Calculated properties

Task: estimate the DFT-PBEsol result for Ta3N5 [Cmcm] (+1% (100) biaxial strain, out-of-plane dimension fixed).
Answer: calculated band-gap energy 1.2 eV

Task: estimate the DFT-r2SCAN result for CrV [Imma].
Answer: imaginary dielectric function ε2 (interband only) at 0.5 eV 67, imaginary dielectric function ε2 (interband only) at 0.75 eV 47, imaginary dielectric function ε2 (interband only) at 1 eV 32, imaginary dielectric function ε2 (interband only) at 1.25 eV 20, imaginary dielectric function ε2 (interband only) at 1.5 eV 17 and imaginary dielectric function ε2 (interband only) at 2 eV 24

Q: What does r2SCAN+rVV10 give for Cs2Gd2Bi2S [I4/mmm]?
A: The reflectance (λ = 450 nm) is 31 %, the reflectance (λ = 550 nm) is 35 %, the reflectance (λ = 633 nm) is 29 % and the reflectance (λ = 650 nm) is 29 %.

Q: What does PET-OMat (a learned potential that was trained on PBE), at its own relaxed structure and not DFT's give for TiN?
A: The cell volume per atom is 10 Å³ per atom.
Experimentally, TiN (Fm-3m) has a volume of 9.51 Å³/atom (diffraction).

Task: estimate the DFT-PBEsol result for Cs2SeI4 [I4/mmm] (+2.4% equibiaxial strain in (001)).
Answer: cell volume per atom 51 Å³ per atom

Q: What does DFT-r2SCAN give for NbCu3Te2S2 [Cmm2] (calculated at 300 K)?
A: The κph ∥ a is 5.5 W/(m K), the phonon thermal conductivity along b is 5.4 W/(m K) and the lattice thermal conductivity along the c axis is 5.0 W/(m K).

Task: estimate the DFT-r2SCAN result for SrZn2Sn2 [P4/nmm].
Answer: electronic density of states N(EF) with SO coupling 0.22 per eV per atom

Task: estimate the DFT-r2SCAN result for Al2PtZr [Pnma].
Answer: worst-axis ρ0λ 113 ×10⁻¹⁶ Ω m²

Task: estimate the r2SCAN+rVV10 result for the (001) surface of LiSc3Pt4 [P4/mmm].
Answer: surface energy γ 1.5 J/m2

Task: estimate the r2SCAN+U+rVV10 result for Rh2Ga2FeCu3O9 [P-6m2].
Answer: ΔHf -1.3 eV per atom

Q: What does DFT-r2SCAN give for CoPdSi [P4/nmm]?
A: The cell volume per atom is 13 Å³ per atom.

Task: estimate the r2SCAN+rVV10 result for cubic Cu3NbS4 (110) on top of tetragonal Ga2AsP (112) [zincblende (110)].
Answer: work of separation per unit area 0.74 J/m2, d_min (film–substrate) 2.21 Å and interfacial dipole 1.32 eV

Q: What does r2SCAN shifted to the HSE06 gap give for InNpO6H2 [P-1]?
A: The long-wavelength refractive index is 2.01, the electronic part of the relative permittivity (εel) is 4.04, the index of refraction at 589 nm is 2.07, the Δn (long-wavelength limit) is 0.328, the birefringence (λ = 589 nm) is 0.359 and the reciprocal dispersive power is 21.

Q: What does r2SCAN+rVV10 shifted to the HSE06 gap give for RbTlPdBr4 [Pmmm]?
A: The calculated absorption threshold measured from the band-gap energy is 1.09 eV, the direct absorption onset at α = 10 μm⁻¹ is 3.57 eV, the direct absorption coefficient at 589 nm is 0.00 per μm and the theoretical maximum power conversion efficiency of a 0.5 μm thick solar cell from direct absorption is 3.4 %.

Q: What does DFT-r2SCAN give for Pd2RhY3 [P4/mmm]?
A: The reflectance (λ = 450 nm) is 35 %, the reflectance (λ = 550 nm) is 46 %, the reflectance (λ = 633 nm) is 56 % and the reflectance (λ = 650 nm) is 58 %.

Q: What does DFT-r2SCAN give for a film of crystalline Pt3Sc on a-HfO2, with 7 O/nm² at the interface (remark: a learned potential made the glass)?
A: The vacuum WF of the gate electrode with the dielectric removed is 4.620 eV and the work of separation W_sep without relaxation is 4.089 J/m2.

Task: estimate the r2SCAN+rVV10 result for AgYSrTe3 [P21/m].
Answer: Vzz(Y) -1.82 ×10²¹ V/m² and quadrupole asymmetry parameter for yttrium 0.44

Task: estimate the DFT-r2SCAN result for Ba3Ga4Si2 [C2/m].
Answer: second-order elastic constant C11 92.4 GPa, second-order elastic constant C12 22.2 GPa, second-order elastic constant C13 24.4 GPa, second-order elastic constant C22 113 GPa, second-order elastic constant C23 23.0 GPa and second-order elastic constant C33 101 GPa

Q: What does r2SCAN+U give for RuNp3Rb2O12 [P-1]?
A: The magnitude of CQ(Ru) is 90.6 MHz and the maximum ruthenium nuclear quadrupole resonance (NQR) frequency is 27.0 MHz.

Task: estimate the r2SCAN+rVV10 result for tetragonal Sn (110) on top of monoclinic CuAl (10-1), coincidence cell 2.
Answer: work of separation per unit area 1.79 J/m2, d_min (film–substrate) 2.66 Å and Φ(Sn) − Φ(CuAl) 0.0225 eV

Q: What does Boltzmann transport at a constant relaxation time (r2SCAN's bands fitted to HSE06's, with spin-orbit coupling) give for TlInSe2 [R3m] (temperature: 300, bands: hse06, doping: 19)?
A: The n-type Seebeck coefficient S (10¹⁹ cm⁻³, 300 K, CRTA) is -256 μV/K, the electron conductivity effective mass at room temperature and a carrier concentration of 10¹⁹ cm⁻³ is 0.24 m_e, the n-type complexity factor Nv*K* at room temperature and n = 10¹⁹ cm⁻³ is 5.2, the n-type PF_max (300 K, τ = 10 fs) is 12.8 μW/(cm K²), the (S²σ)_max for electron doping along the highest-PF axis (CRTA, τ = 10 fs, T = 300 K) is 16.8 μW/(cm K²) and the n-type PF_best/PF_worst at room temperature and the optimal doping for the best axis is 1.6.

Task: estimate the DFT-r2SCAN result for the (110) surface of WMo [Fd-3m] (ending in WMo over WMo).
Answer: directionally averaged tensile surface stress 3.9 N/m

Q: What does r2SCAN+SOC give for substitutional Sc on the Ti site (Sc_Ti) (11-fold site) in Ti2Si3 [Fmmm] (1 of 12 replaced)?
A: The ΔE_sub is -0.3 eV.

Q: What does r2SCAN+rVV10 give for CsBr2 [I4/mmm]?
A: The Vzz(Cs) is 2.72 ×10²¹ V/m², the quadrupole asymmetry parameter for cesium is 0.00, the magnitude of CQ(Cs) is 0.226 MHz and the maximum cesium nuclear quadrupole resonance (NQR) frequency is 0.048 MHz.